Simulation summary

PBEsol gives Zn₂CuSi (space group Pmm2) a V/N of 13.5 Å³/atom.
r²SCAN+rVV10 gives HfAg₂Cl₆ (space group P3̄1m) a V/N of 25.1 Å³/atom.
r²SCAN gives MoSc₃C₃ (space group Cmcm) a V/N of 14.0 Å³/atom.
SevenNet-0 (machine-learned potential) predicts that Rb2PdPtO4 (space group C2) (Amm2 order) has a V/N of 22.6 Å³/atom.
r²SCAN predicts that Cu₂RhTi₂Ge₂Si₂ (space group P4/nmm) (spin-unpolarized) has a V/N of 14.7 Å³/atom.
LDA predicts that AgTa₃ (space group Pm3̄n) has a V/N of 16.9 Å³/atom.
r²SCAN predicts that PtCoSi₂ (space group Pmn2₁) has a V/N of 13.3 Å³/atom.
PBEsol predicts that NiIr₅ (space group P4/mmm) has a V/N of 13.5 Å³/atom.
Measurements on V2Hg2O7 (Pnma) find a volume of 12.73 Å³/atom (diffraction). r²SCAN predicts that V₂Hg₂O₇ (space group C2/m) has a V/N of 14.8 Å³/atom.
r²SCAN predicts that Nb3VS6 (space group P6322) has a V/N of 17.8 Å³/atom.
r²SCAN gives Ag₂SbBS₄ (space group Pmn2₁) a V/N of 20.5 Å³/atom.
In experiments on ZnRb2Br4 (Pna21), the volume is 35.64 Å³/atom (diffraction). r²SCAN+rVV10 gives ZnRb₂Br₄ (space group P2₁/c) a V/N of 33.9 Å³/atom.
In the lab, IrTaSi (Pnma) shows a volume of 14.64 Å³/atom (diffraction). r²SCAN gives IrTaSi (space group Pnma) a V/N of 14.7 Å³/atom.
When BiBaO3 (C2/m) is measured, the volume is 16.51 Å³/atom (diffraction). MACE-MPA-0 (machine-learned potential) gives monoclinic BiBaO₃ (space group C2/m) a V/N of 17.2 Å³/atom.
optB86b-vdW predicts that ZnCaN (space group P4₂/mmc) has a V/N of 16.3 Å³/atom.
r²SCAN+rVV10 gives zinc-blende CuF a V/N of 13.4 Å³/atom.
MACE-MPA-0 (machine-learned potential) gives ordered Mg₀.₅Hg₀.₅Te (space group Amm2) a V/N of 36.5 Å³/atom.
HSE12s predicts that In₃Y₆PN₂ (space group C2/m) has a V/N of 22.7 Å³/atom.
In experiments on Ni2CuSn (Fm-3m), the volume is 13.05 Å³/atom (diffraction). r²SCAN predicts that Ni2CuSn (space group Fm-3m) has a V/N of 12.9 Å³/atom.
HSE06 gives Ga₅InAg (space group P4/mmm) ((110) in-plane biaxial strain of +2.4%) a V/N of 20.8 Å³/atom.
r²SCAN predicts that WTaTi (space group P3m1) has a V/N of 16.8 Å³/atom.
MACE-MPA-0 (machine-learned potential) predicts that IrLaBa₂O₆ (space group C2/m) has a V/N of 16.2 Å³/atom.
As measured, MoSi2 (I4/mmm) has a volume of 13.42 Å³/atom (diffraction). PBEsol gives beta-MoSi2 (space group P6422) a V/N of 13.3 Å³/atom.
r²SCAN predicts that ZnZr₄GeC₂ (space group P6̄m2) has a V/N of 16.8 Å³/atom.